CaFeC (space group P4₂/nnm) | r2SCAN | magnetic moment 0.0 μB per atom
zircon-type ytterbium phosphate | LDA | magnetic moment 0.2 μB per atom
K₃GdI₆ (space group P2₁/c) | r2SCAN (remark: the magnetic order is undecided) | magnetic moment 0.7 μB per atom
LaNiO₄ (space group P1̄), -2% uniaxial deformation along [001] | HSE06 | magnetic moment 0.2 μB per atom
Sc₃SiN₂ (space group P6₃/mmc) | r2SCAN+rVV10 | magnetic moment 0.0 μB per atom
Ti₂FeIr (space group Fm3̄m) | PBEsol+SOC | magnetic moment 0.2 μB per atom
BiIn2Te4 (space group R-3m) | optB86b-vdW | magnetic moment 0.0 μB per atom
InNbO4 (space group C2/m) | r2SCAN | magnetic moment 0.0 μB per atom
FeRu₃Ir₄ (space group C2/m) | r2SCAN | magnetic moment 0.0 μB per atom
CsGdCoO₃ (space group Cmcm) | r2SCAN+U | magnetic moment 0.7 μB per atom
quaternary Heusler CrFeCoGe | SCAN+rVV10 (remark: doubtful: the cells may be in different spin or electronic states, so their differences needn't come from the stated change) | magnetic moment 0.8 μB per atom [measured: saturation moment per atom 0.7625 μB (polycrystal, 1.8 K, VSM)]
Y₂Fe₁₅Al₂ (space group R3̄m) | r2SCAN | magnetic moment 1.9 μB per atom
rock-salt HfC (space group Fm-3m) | HSE06 | magnetic moment 0.0 μB per atom
Rh₂CrSi (space group Cmcm) | r2SCAN | magnetic moment 0.0 μB per atom
MnFeNi₂ (112̄0) (space group R3m), 3.7-Å-thick slab | PBEsol | magnetic moment 1.9 μB per atom
Fe₃GaO₆ (space group Pna2₁) | r2SCAN+U | magnetic moment 0.5 μB per atom
Hg₂CdZnSe₄ (space group I4̄2m) | HSE06 | magnetic moment 0.0 μB per atom
TiNiAs (space group P6₃/mmc), at the lattice parameters of HfNiAs | r2SCAN | magnetic moment 0.1 μB per atom
TlCoNbS₃ (space group P2₁/m) | r2SCAN | magnetic moment 0.0 μB per atom
Fe6PdNi5 (space group Cmmm) | PBEsol | magnetic moment 1.6 μB per atom
CeAl₂ (cerium dialuminide) (space group Fd3̄m) | B3LYP | magnetic moment 0.4 μB per atom
GaNpCl₄ (space group R3̄m) | r2SCAN+rVV10 | magnetic moment 0.7 μB per atom
CaSnTeSe (space group P4/nmm) | r2SCAN+rVV10 | magnetic moment 0.0 μB per atom
KPtF6 (space group R-3m) | r2SCAN | magnetic moment 0.1 μB per atom
V₂Ru₃Rh₃ (space group Pmmm) | r2SCAN | magnetic moment 0.0 μB per atom
MgAl2SnAs4 (space group I-42m) | HSEsol | magnetic moment 0.0 μB per atom
Mg₂V₃O₈ (space group C2/m), biaxially strained by -3% in the (001) plane | r2SCAN | magnetic moment 0.1 μB per atom
CaCu₃O₄ (space group Cmmm), -1.5% [010] uniaxial strain, lateral dimensions fixed | r2SCAN+D3(BJ) | magnetic moment 0.1 μB per atom
Bi₂PdO₄ (space group P4/ncc) | r2SCAN | magnetic moment 0.0 μB per atom
BiNi₂GaO₆ (space group R3) | PBEsol (remark: doubtful: a reported test of magnetic order or of stability may not show what is said of it) | magnetic moment 0.2 μB per atom
CdGaTeI₃ (space group Cm) | r2SCAN+rVV10 | magnetic moment 0.0 μB per atom
RbCrS₂O₈ (space group P3̄) | TASK | magnetic moment 0.2 μB per atom [measured: saturation moment per atom 0.25 μB (powder, 1.8 K, magnetisation against field)]